DFT results

When Co2Ni2CuRu2 (Pm, No. 6) is calculated with SevenNet-0 (machine-learned potential), the bulk modulus is 224 GPa. When BaBS3 (P1, No. 1) is calculated with r2SCAN+rVV10 and r2SCAN, the strongest infrared line is 951 cm-1, the strongest infrared line's intensity is 652 km/mol, the total infrared intensity is 1739 km/mol and the highest polar longitudinal frequency is 980 cm-1. We ran r2SCAN+U+rVV10 on the (100) facet of TaVO5 (Pnma, No. 62) (on: anion) and found that its adsorption energy of H on an anion is -0.29 eV. We ran r²SCAN on Mg8Pd2In (C2/m, No. 12) and found that its interband ε2 (0.5 eV) is 111, its interband ε2 (0.75 eV) is 83, its interband ε2 (1 eV) is 66, its interband ε2 (1.25 eV) is 43, its interband ε2 (1.5 eV) is 31 and its interband ε2 (2 eV) is 14. We ran HSE06 on Sn on Ga's site next to Zn on Ga's site in zinc-blende GaAs (F-43m) and found that its net spin moment (charge 0) is 0 μB. When La2NbRh3As4 (P-4m2) is calculated with r²SCAN, the states at the Fermi level is 0.31 per eV per atom. When lithium iodide (Fm-3m, No. 225) is calculated with r2SCAN+rVV10, the bulk modulus is 23 GPa. When it is measured, the bulk modulus is 18.8 GPa (NaCl type). We ran r2SCAN+rVV10 on the (201) surface of SbC2N2F5 (Cmcm) and found that its surface energy is 0.14 J/m2. We ran r2SCAN shifted to the HSE06 gap on Rb2Rh2US6 (C2/m, No. 12) and found that its refractive index at long wavelengths is 2.58, its electronic permittivity is 6.66, its refractive index at 589 nm is 2.92, its birefringence at long wavelengths is 0.430, its birefringence at 589 nm is 0.819 and its onset of direct absorption at 1 per μm is 1.94 eV. We ran HSE06 on WPtCd (P4/nmm) (+3% biaxial strain in the (001) plane) and found that its lowest optical phonon at the zone centre (negative if imaginary) is -36.17 cm⁻¹. When Li5Ba2As3 (Cmc21) is calculated with r²SCAN, the energy of formation is -0.99 eV/atom. We ran r2SCAN+rVV10 on the P4/nmm TmOI(001)/P42/mnm SnO2(100) interface and found that its work of separation is 0.215 J/m², its shortest distance across is 3.26 Å and its interface dipole is -0.247 eV. When Ca2Ir3PtSi4 (P-4m2, No. 115) is calculated with r²SCAN, the unscreened plasma energy of free electrons is 3.93 eV, the least unscreened plasma energy over polarisations is 2.42 eV, the lowest plasmon is 18.60 eV, the plasmonic quality −ε1/ε2 at 633 nm is 0.63, the sunlight absorbed by an opaque piece is 38 % and the daylight through a 10 nm film is 36 %. We ran PBEsol on Li3BiO4 (I-43m, No. 217) (using the Li3NbO4 cell parameters) and found that its Poisson's ratio (Hill average) is 0.302, its longitudinal speed of sound in a polycrystal is 5.680 km/s, its transverse speed of sound in a polycrystal is 3.024 km/s and its elastic Debye temperature is 480.2 K. We ran r2SCAN+rVV10 on 1L MoSe2 in contact with Ir(100) and found that its unrelaxed work of separation is 1.360 J/m², its spacing is 2.408 Å, its work function of the contact is 5.750 eV and its change of vacuum level on adding the sheet is -1.061 eV. When CaCd2Cl6 (R3) is calculated with r2SCAN+rVV10, the volume is 25.8 Å³/atom. We ran r2SCAN with HSE06 band edges on Mg replacing Cu in La3CuGeS7 (P63, No. 173) (at the defect's most favorable μ limit) and found that its formation energy with Fermi level at valence band top (charge +1) is -0.81 eV and its formation energy with Fermi level at valence band top (charge -1) is 4.04 eV. We ran r²SCAN on CrRhIr2 (Ama2, No. 40) and found that its net moment is 0.00 μB/atom. When tetragonal strontium titanate (I4/mcm, No. 140) (-1% strain applied along the [100] axis) is calculated with optB88-vdW, the calculated band gap is 1.95 eV. In experiments on unstrained SrTiO3 (perovskite, I4/mcm), the band gap is 3.22 eV (single crystal, 8 K, photoluminescence). When C28H40NiO2P2 (P-1, No. 2) is calculated with r2SCAN+rVV10, the elastic constant (C45) is 0.6 GPa, the elastic constant (C46) is 3.4 GPa and the elastic constant (C56) is -1.3 GPa. When a vacant Se site in ordered W0.875Mo0.125Se2 (P-6m2, No. 187) (Wyck. 6n, x/a = 0.5, y/b = 0.5, z/c = 0.37) is calculated with r2SCAN+rVV10 with HSE06 band edges, the unpaired electrons (charge 0) is 0.00 and the unpaired electrons (charge -1) is 1. We ran r2SCAN + SOC on CdAlSbTe (R3m) and found that its valence split off energy is 0.73 eV, its valence spin splitting is 0.00 meV, its conduction spin splitting is 0.00 meV and its conduction spin splitting coefficient α is 0.16 eV Å. We ran HSE06 on a Be interstitial in MgBeO2 (Pna21, No. 33) (remark: further charges may be stable) and found that its transition level above valence band (+2/+1) is 5.39 eV, its transition level below conduction band (+2/+1) is 1.16 eV, its transition level above valence band (+1/0) is 5.52 eV and its transition level below conduction band (+1/0) is 1.04 eV. When LuNbSe4 (P2/c, No. 13) is calculated with PET-MAD-S 1.6 (machine-learned potential), the bulk modulus is 70 GPa. We ran r2SCAN+rVV10 on BiGeS4 (P21212, No. 18) and found that its volume is 25.5 Å³/atom. When YScAu2Sn2 (Pm, No. 6) is calculated with r²SCAN, the states at Fermi level with spin-orbit coupling is 0.018 per eV per atom. We ran r²SCAN on VFeCoGe (F-43m, No. 216) (remark: metallic, and in good metals electrons carry most of the heat) and found that its bulk over shear modulus is 2.29, its longitudinal sound speed is 6.35 km/s, its transverse sound speed is 3.34 km/s, its mean sound speed is 3.73 km/s, its Debye temperature is 490 K and its minimum lattice thermal conductivity is 1.4 W/(m K). We ran HSE06 on ZnIn2SnAs4 (I-42m, No. 121) and found that its volume is 27.0 Å³/atom. When K2ZnO2 (Ibam, No. 72) (gap: HSE06, wavelength: 589, thickness: 500) is calculated with an independent-particle absorption spectrum (r2SCAN, shifted to HSE06's gap), the calculated height of the onset of absorption above the band gap is 0.08 eV, the refractive index at 589 nm is 1.77 and the birefringence at 589 nm is 0.071. When a vacant O site in tellurium dioxide (Fdd2, No. 43) is calculated with HSE06 (remark: further charges may be stable), the transition level above valence band (+2/0) is 1.92 eV and the transition level below conduction band (+2/0) is 2.48 eV. When F replacing Se in ordered Mg0.25Cd0.5Zn0.25Se (I-4, No. 82) is calculated with HSE06, the transition level above valence band (+1/-1) is 1.96 eV and the transition level below conduction band (+1/-1) is 0.26 eV. When Li2BaSn2Te4 (R-3m, No. 166) is calculated with DD-r2SCANH with spin-orbit coupling, the excess of the least direct gap over the band gap by DD-r2SCANH is 0.00 eV.